DFT results

Q: What does r²SCAN with spin–orbit coupling give for electrons in IrSiTe in P21/c (remark: The undoped crystal's own electrons and holes change the coefficient by 10 μV/K or more up to 10¹⁸ per cm³ at 900 K, and the second set's often at heavier doping and lower temperature too. Those values hang on the gap, and on giving electrons and holes the same relaxation time. r2SCAN usually makes a gap too narrow. HSE06 gives these bands a gap of 1.51 eV)?
A: The Seebeck coefficient at 600 K (doping 1e+18 per cm³) is -726 μV/K, the Seebeck coefficient at 600 K (doping 1e+19 per cm³) is -528 μV/K, the Seebeck coefficient at 600 K (doping 1e+20 per cm³) is -334 μV/K and the Seebeck coefficient at 600 K (doping 1e+21 per cm³) is -157 μV/K.

Task: estimate the r2SCAN result for the (10-110) Zr5C3N2 surface in No. 166 (Zr5C3N2 termination above Zr5C3N2).
Answer: outer atoms move out from slab middle (C) -0.02 Å, outer atoms move out from slab middle (Zr) -0.11 Å and outer atoms move out from slab middle (N) -0.06 Å

Q: What does r²SCAN+U give for CrO2 in Pnma?
A: The log moment slope with log volume is 0.50 and the hydrostatic bulk modulus is 111 GPa.
As measured, CrO2 (P42/mnm) has a bulk modulus of 235 GPa (powder, high-pressure X-ray diffraction).

Task: estimate the r2SCAN result for the (100) CuSr2F6 surface in No. 64 (half a layer of Cu termination above 2 F).
Answer: outer atoms move out from slab middle (Cu) -0.99 Å

Task: estimate the r2SCAN result for Ta2SrLi2O7 in No. 63.
Answer: electron Frohlich coupling 2.37, electron polaron binding 188 meV and mean longitudinal polar phonon 77 meV

Q: What does r²SCAN+U give for Fe6Sr4O13 in No. 45?
A: The elastic constant (C11) is 238 GPa, the elastic constant (C12) is 110 GPa, the elastic constant (C13) is 70.4 GPa, the elastic constant (C22) is 142 GPa, the elastic constant (C23) is 87.3 GPa and the elastic constant (C33) is 246 GPa.

Q: What does r2SCAN give for Ca2ScZrO6 in P21/c?
A: The nearest neighbours (Zr–O) is 2.08 Å, the nearest neighbours (Sc–O) is 2.10 Å and the nearest neighbours (Ca–O) is 2.32 Å.

Task: estimate the r2SCAN result for CrMnIrSi in F-43m.
Answer: lattice constant a 6.045 Å

Q: What does r2SCAN give for Pd8Ti2Zr in No. 12?
A: The mean Bader basin volume (Zr) is 12.6 Å³, the mean Bader basin volume (Ti) is 9.5 Å³ and the mean Bader basin volume (Pd) is 17.3 Å³.

Task: estimate the r2SCAN result for Zr3AuZn3 in Imm2.
Answer: sizes of spin moments (with spin-orbit coupling, Zr) 0.27 μB and net spin moment (with spin-orbit coupling) 1.48 μB per formula unit

Q: What does RPBE give for the (001) GaBe2Ru2 surface in No. 139 (slab: large)?
A: The adsorption energy of CO by RPBE is -1.78 eV.

Q: What does r2SCAN give for Mo3Pu2Si4 in No. 14?
A: The electrons per atom (filled shells, Pu 6d) is 2.8, the band centre from the Fermi level (filled shells, Pu 6d) is -3.44 eV, the electrons per atom (filled shells, Pu 5f) is 5.3, the band centre from the Fermi level (filled shells, Pu 5f) is -1.16 eV, the electrons per atom (filled shells, Mo 4d) is 5.3 and the band centre from the Fermi level (filled shells, Mo 4d) is -2.50 eV.

Q: What does r2SCAN give for Fe6MgGe6 in No. 71?
A: The magnetic moment is 0.00 μB per atom.

Q: What does r²SCAN+rVV10 give for OsRb2Br4F2 in No. 12?
A: The largest spin moment within a sphere is 0.96 μB.

Q: What does r²SCAN+rVV10 with HSE06 band edges give for triclinic Ca2V2O7(101)/orthorhombic ZnSiN2(010)?
A: The valence offset (film less substrate) is -0.68 eV and the conduction offset (film less substrate) is -1.05 eV.

Task: estimate the r2SCAN result for the (101) Mn2YSi2 surface in No. 139 (Y termination above Mn).
Answer: work function 2.96 eV

Task: estimate the r²SCAN+rVV10 result for CaBi3 in Cmcm.
Answer: field gradient Vzz (Ca) 0.95 ×10²¹ V/m², field gradient's asymmetry (Ca) 0.04, quadrupole coupling size (Ca) 0.937 MHz and highest NQR line (Ca) 0.201 MHz

Q: What does r²SCAN+rVV10 give for NaBC6H3F5 in No. 4?
A: The hole density of states mass is 6.4 m_e, the effective density of valence states at 300 K is 4e+20 per cm³ and the distance to the next valence band is 0.00 eV.

Task: estimate the r²SCAN+rVV10 result for ZnCdSr2O2S2 in No. 156 (at the lattice parameters of Ba2CdZnO2S2).
Answer: mean distance to the nearest neighbour 2.275 Å and mean distance from the Sr site to its 3 nearest neighbours 2.486 Å

Q: What does HSE06 give for a pair made of magnesium at the silicon position and carbon at the oxygen position in alpha-quartz silicon(IV) oxide in No. 154 (remark: C_O–Mg_Si(-4) may not be converged; shallow levels aren't counted)?
A: The lowest stable charge is -4 e.

Q: What does r2SCAN give for BiCu2LiS4 in No. 121 (under biaxial strain of +1.5% in the (001) plane)?
A: The lowest optical phonon at the zone centre (negative if imaginary) is 71.20 cm⁻¹.

Task: estimate the r2SCAN result for ZnCdSeS in No. 156 (remark: signs depend on the cell's orientation).
Answer: ions' part of the Pockels coefficient (r33) -0.36 pm/V, ions' part of the Pockels coefficient (r51) 0.54 pm/V, ions' part of the Pockels coefficient (r22) 0.01 pm/V and ions' part of the Pockels coefficient (r13) 0.29 pm/V

Task: estimate the r²SCAN+U result for SrBi3Fe3TiO12 in R3.
Answer: energy above hull 17 meV/atom, density 7.49 g/cm³ and formation energy with spin-orbit coupling -1.930 eV/atom

Task: estimate the r2SCAN result for Ca2Pt2Zn3 in C2/m (remark: metallic, and in good metals electrons carry most of the heat).
Answer: bulk over shear modulus 2.34, longitudinal sound speed 3.64 km/s, transverse sound speed 1.90 km/s, mean sound speed 2.13 km/s, Debye temperature 235 K and minimum lattice thermal conductivity 0.57 W/(m K)

Task: estimate the LDA result for InAlPt in No. 129 (uniaxial strain ε = +1.5% along [100]).
Answer: density of states within about 0.2 eV of the Fermi level 0.391 states/eV per atom

Task: estimate the HSE06+BSE result for Cs3TeO3F3 in No. 146.
Answer: binding energy of the lowest direct exciton 2.542 eV and energy of the lowest bright exciton 3.111 eV

Task: estimate the r2SCAN result for the (110) FeLaSrO4 surface in No. 107.
Answer: surface energy 1.05 J/m²

Task: estimate the r²SCAN with spin–orbit coupling result for p-type transport in FeSr2H6 in No. 225 (remark: The undoped crystal's own electrons and holes change the coefficient by 10 μV/K or more up to 10¹⁸ per cm³ at 900 K, and the second set's often at heavier doping and lower temperature too. Those values hang on the gap, and on giving electrons and holes the same relaxation time. r2SCAN usually makes a gap too narrow. HSE06 gives these bands a gap of 3.68 eV; The holes are so heavy that they may hop rather than move in bands, which the calculation assumes).
Answer: highest power factor over relaxation time (300 K) 6.6 ×10¹⁰ W/(m K² s), highest power factor over relaxation time (600 K) 7.9 ×10¹⁰ W/(m K² s) and highest power factor over relaxation time (900 K) 8.0 ×10¹⁰ W/(m K² s)

Task: estimate the r2SCAN result for TaZnAl in Amm2.
Answer: permittivity at 633 nm (ε1) 4.3 and permittivity at 633 nm (ε2) 24

Q: What does r2SCAN give for IrCr2N in No. 160?
A: The theoretical band gap is 0.00 eV.

Task: estimate the r²SCAN with spin–orbit coupling result for CB electrons in zinc selenite in No. 62.
Answer: Seebeck coefficient at 600 K (doping 1e+18 per cm³) -690 μV/K, Seebeck coefficient at 600 K (doping 1e+19 per cm³) -492 μV/K, Seebeck coefficient at 600 K (doping 1e+20 per cm³) -298 μV/K and Seebeck coefficient at 600 K (doping 1e+21 per cm³) -128 μV/K

Q: What does r²SCAN with spin–orbit coupling give for Ba2NF in R-3m?
A: The valence spin splitting is 0.00 meV, the valence spin splitting coefficient α is 0.00 eV Å, the conduction spin splitting is 0.00 meV and the conduction spin splitting coefficient α is 0.00 eV Å.